First-principles data

Calculations on the (110) surface plane of orthorhombic Cu$_2$S$_3$Si (space group No. 36) (16.3 Å film) with DFT (PBEsol) yield a calculated minimum direct band gap of 1.366 eV. As measured, bulk Cu2S3Si (Cc) has a band gap of 2.56 eV (powder). With strained cells' stresses (r2SCAN), we obtain for cubic yttrium platinum antimonide (YPtSb) (space group No. 216) (temperature: 900, bands: hse06, carriers: holes, doping: 19) a longitudinal (P-wave) modulus fed into AMSET of 178 GPa. Calculations on ThNi2P2 (space group P4/nmm) with r2SCAN meta-GGA yield a 450 nm reflectance of 44 %, a 550 nm reflectance of 50 %, a 633 nm reflectance of 50 % and a 650 nm reflectance of 50 %. Calculations on tetragonal copper manganese arsenide (space group No. 129) with r2SCAN meta-GGA yield an unscreened free-carrier plasma energy ħω_p of 2.14 eV, a minimum unscreened ħω_p over polarizations of 0.90 eV, a lowest plasmon frequency of 16.94 eV, a solar energy absorption of an opaque layer of 50 %, a daylight transmission at 10 nm thickness of 20 % and a hyperbolic window width of 0.00 eV. Calculations on BiMg2O4 (space group Fd-3m) with r2SCAN meta-GGA yield an average vibrational frequency of the bismuth atoms of 126 cm^-1, an average vibrational frequency of the magnesium atoms of 318 cm^-1 and an average vibrational frequency of the oxygen atoms of 382 cm^-1. With r2SCAN+rVV10, we obtain for monoclinic potassium barium copper bromide KBaCuBr$_4$ (space group No. 11) an average Bader charge of K of 0.86 e, an average Bader charge of Ba of 1.55 e, an average Bader charge of Cu of 0.48 e and an average Bader charge of Br of -0.72 e. Calculations on the (10$\bar{1}$3) surface plane of trigonal AlAsGe$_2$Si$_2$ (space group No. 156) with r2SCAN meta-GGA (remark: may be polar) yield a γ$_{surf}$ of 1.23 J/m2. With r2SCAN+rVV10, we obtain for cubic francium thallium scandium chloride Fr$_2$TlScCl$_6$ (space group No. 225) an electron density-of-states effective mass of 10 m₀, a 300 K effective density of conduction-band states N$_C$ of 8.3e+20 per cm³, a splitting between the lowest and second-lowest conduction bands of 0.00 eV, a m$_h$ of 0.81 m₀, a hole DOS mass m$_{dh}$ of 1.9 m₀ and an effective valence band density of states (300 K) of 6.5e+19 per cm³. With r2SCAN meta-GGA, we obtain for orthorhombic intermetallic SrPdSn$_2$ (space group No. 63) an electric field gradient V$_{zz}$ at Sr of 2.79 ×10²¹ V/m², a quadrupole asymmetry parameter for strontium of 0.38, an absolute value of the nuclear quadrupole coupling constant of strontium of 20.6 MHz, a position of the highest-frequency peak in the strontium NQR spectrum of 3.39 MHz, an electric field gradient V$_{zz}$ at Pd of -3.07 ×10²¹ V/m² and a quadrupole asymmetry parameter for palladium of 0.29. With r2SCAN meta-GGA, we obtain for tetragonal intermetallic Li$_2$ZnSn$_2$ (space group No. 141) a 450 nm reflectance of 57 %, a 550 nm reflectance of 52 %, a 633 nm reflectance of 52 % and a 650 nm reflectance of 52 %. With r2SCAN meta-GGA, we obtain for orthorhombic intermetallic ZrNiAg$_2$ (space group No. 63) a net magnetization of 0.00 μB/atom. With r2SCAN+rVV10, we obtain for triclinic AsSe$_4$Y (space group No. 2) an elastic constant C$_{24}$ of -3.3 GPa, an elastic constant C$_{25}$ of 0.0 GPa, an elastic constant C$_{26}$ of 2.5 GPa, an elastic constant C$_{34}$ of 4.3 GPa, an elastic constant C$_{35}$ of -0.4 GPa and an elastic constant C$_{36}$ of 0.9 GPa. Calculations on triclinic mercury plutonium iodide HgPuI$_3$ (space group No. 2) with r2SCAN+rVV10 yield an average Bader charge of Hg of -0.01 e, an average Bader charge of Pu of 1.75 e and an average Bader charge of I of -0.58 e. Calculations on Sr2MgMoN4 (space group Pmmn) with r2SCAN meta-GGA yield an electric field gradient V$_{zz}$ at Sr of 9.24 ×10²¹ V/m², a quadrupole asymmetry parameter for strontium of 0.78, an absolute value of the nuclear quadrupole coupling constant of strontium of 68.1 MHz, a position of the highest-frequency peak in the strontium NQR spectrum of 10.8 MHz, an electric field gradient V$_{zz}$ at Mg of -1.03 ×10²¹ V/m² and a quadrupole asymmetry parameter for magnesium of 0.29. With r2SCAN+U, we obtain for La2CoMnO6 (space group R-3) (at 600 K) a percentage ratio of third-order to harmonic forces under classical thermal sampling of 20, a 4ph percentage of the scattering rate of heat-carrying modes of 28 and a percentage of κ$_{lat}$ carried by phonon coherences of 42. Calculations on orthorhombic intermetallic Fe$_5$Ga (space group No. 65) with r2SCAN meta-GGA (remark: without LO-TO splitting) yield a highest phonon wavenumber at q = 0 (without LO–TO splitting) of 301 cm^-1. With HSE06 hybrid DFT, we obtain for orthorhombic silver nickel fluoride AgNiF$_3$ (space group No. 63) a calculated direct band gap of 3.97 eV. With r2SCAN meta-GGA, we obtain for Cr2NiIr9 (space group P4/mmm) an average Bader charge of Cr of 1.15 e, an average Bader charge of Ni of 0.38 e and an average Bader charge of Ir of -0.30 e. With r2SCAN+rVV10 with HSE06 band edges, we obtain for the cubic GaSb(110)/tetragonal CuGaTe$_2$(110) heterojunction a valence-band edge of GaSb above that of CuGaTe$_2$ of 0.41 eV. With AM05, we obtain for a neutral Ga-on-Al antisite (site 3 of 3) in GaAl5P6 (space group P-4m2) (48-atom cell) a calculated largest gap near E$_F$ of 1.466 eV and a calculated energy gap between occupied and unoccupied states of 1.466 eV. With r2SCAN meta-GGA, we obtain for Zr2PdZn2 (space group C2/m) an ε$_2$^inter(3 eV) of 13 and an ε$_2$^inter(5 eV) of 7.2. Calculations on N on the O site in brannerite-type cadmium metavanadate (space group No. 12) (site 4i at 0.33 0 0.87) with r2SCAN with HSE06 band edges yield a (+3/+2) level's depth below the conduction band minimum of 2.54 eV. With r2SCAN meta-GGA, we obtain for monoclinic dysprosium oxymolybdate (Dy$_2$MoO$_6$) (space group No. 13) a compression modulus of 164 GPa. With r2SCAN meta-GGA, we obtain for NiS2 (space group Pnnm) an energy above the hull (EAH) of 8 meV per atom, a crystal binding energy relative to isolated atoms of 3.94 eV per atom and a density of 4.35 g/cm^3. In the lab, NiS2 (pyrite, Pa-3) shows a density of 4.46 g/cm³. Calculations on the CoAl(110)–Al$_2$O$_3$(0001) (corundum type) interface with r2SCAN+rVV10 (remark: this method failed a lab check: a work of adhesion's change between two substrates) yield an interface separation energy of 1.46 J/m2, a work of adhesion (capped at twice the metal surface energy) of 1.46 J/m2 and a contact angle of 117 deg. With r2SCAN meta-GGA, we obtain for orthorhombic intermetallic Sr$_2$Rh$_2$Cu (space group No. 71) an electric field gradient V$_{zz}$ at Sr of -6.51 ×10²¹ V/m², a quadrupole asymmetry parameter for strontium of 0.70, an absolute value of the nuclear quadrupole coupling constant of strontium of 48.0 MHz, a position of the highest-frequency peak in the strontium NQR spectrum of 7.68 MHz, an electric field gradient V$_{zz}$ at Rh of 2.42 ×10²¹ V/m² and a quadrupole asymmetry parameter for rhodium of 0.77. Calculations on tetragonal intermetallic MoRhPdPt (space group No. 99) with r2SCAN meta-GGA yield a L* of 86, a CIELAB a* (+ red, − green) of 1, a b* (CIELAB color) of 0.00 and a chroma C* of 1. With r2SCAN+D3(BJ), we obtain for monoclinic potassium aluminum indium oxide K$_2$AlInO$_4$ (space group No. 10) a wavenumber of the lowest-lying optical phonon at the Brillouin zone centre (negative if imaginary) of 119.0 cm^-1, a direction-averaged optical dielectric constant of 3.329 and a polarization-averaged long-wavelength refractive index of 1.825. With HSE06 hybrid DFT, we obtain for BaCaCdP2 (space group Cmc21) a calculated direct band gap of 1.71 eV and a bandgap calculated with spin–orbit coupling (SOC) of 1.48 eV. Calculations on orthorhombic intermetallic CaPtAgAl$_5$ (space group No. 44) with r2SCAN meta-GGA yield a Pt–Al nearest-neighbor distance of 2.43 angstrom, an Ag–Al nearest-neighbor distance of 2.50 angstrom and a Ca–Ag nearest-neighbor distance of 3.18 angstrom. Calculations on LaY2In6 (space group P6/mmm) with r2SCAN meta-GGA yield a compression modulus of 61 GPa. Calculations on K2TeO4 (space group Fddd) with r2SCAN meta-GGA yield an electric field gradient V$_{zz}$ at O of 14.5 ×10²¹ V/m², a quadrupole asymmetry parameter for oxygen of 0.08, an absolute value of the nuclear quadrupole coupling constant of oxygen of 8.99 MHz and a position of the highest-frequency peak in the oxygen NQR spectrum of 2.69 MHz.